First-principles data

K2NiF4-type Ba2SnO4 / r2SCAN / S_vib(50 K) 16.8 J/(mol K) / S_vib(100 K) 56.7 J/(mol K) / S_vib(200 K) 130.2 J/(mol K) / S_vib(298 K) 185.5 J/(mol K) / S_vib(600 K) 296.8 J/(mol K) / S_vib(1000 K) 383.6 J/(mol K)
Sm2O2(CN2) [P-3m1] / r2SCAN / S_vib(50 K) 9.8 J/(mol K) / S_vib(100 K) 37.1 J/(mol K) / S_vib(200 K) 94.5 J/(mol K) / S_vib(298 K) 141.4 J/(mol K) / S_vib(600 K) 241.5 J/(mol K) / S_vib(1000 K) 322.7 J/(mol K)
BaCuZnSi2 [I-4m2] / r2SCAN / E above hull 49 meV per atom / atomisation energy per atom 3.65 eV per atom / density of states at the Fermi level 0.31 per eV per atom / γ_band 3.65 mJ/(mol K²) / D_calc 5.48 g/cm^3
BaInVF6 [P3m1] / r2SCAN+U / molar heat capacity at constant volume at 50 K 69.3 J/(mol K) / molar heat capacity at constant volume at 100 K 125.1 J/(mol K) / molar heat capacity at constant volume at 200 K 179.1 J/(mol K) / molar heat capacity at constant volume at 298 K 199.8 J/(mol K) / molar heat capacity at constant volume at 600 K 217.8 J/(mol K) / molar heat capacity at constant volume at 1000 K 222.3 J/(mol K)
ThCr2Si2-type SrCo2P2 [I4/mmm], double counting: fixed, bands: pbesol, kelvin: 600 / PBEsol+DMFT at 600 K with a fixed double counting / magnetic-ion contribution to the states at the poorer edge of the DMFT gap (0 if there is no gap or a wide band sets it) 0.00 % / electronic heat capacity coefficient by DMFT 21.5 mJ/(mol K²) [expt.: SrCo2P2 (I4/mmm): Sommerfeld coefficient 40 mJ/(mol K²) (roughly, from the specific heat)]
Sc6Se5 [C2/m] / r2SCAN / E above hull 58 meV per atom / atomisation energy per atom 4.96 eV per atom / density of states at the Fermi level 0.56 per eV per atom / γ_band 14.6 mJ/(mol K²) / D_calc 4.72 g/cm^3
YNiGeSi [Cmcm] / PBEsol+DMFT / γel 3.652 mJ/(mol K²)
Y2Pt4AgGe3 [P-4m2] / r2SCAN / E above hull 88 meV per atom / atomisation energy per atom 5.37 eV per atom / density of states at the Fermi level 0.71 per eV per atom / γ_band 16.6 mJ/(mol K²) / D_calc 11.46 g/cm^3 / formation energy with SOC -0.809 eV per atom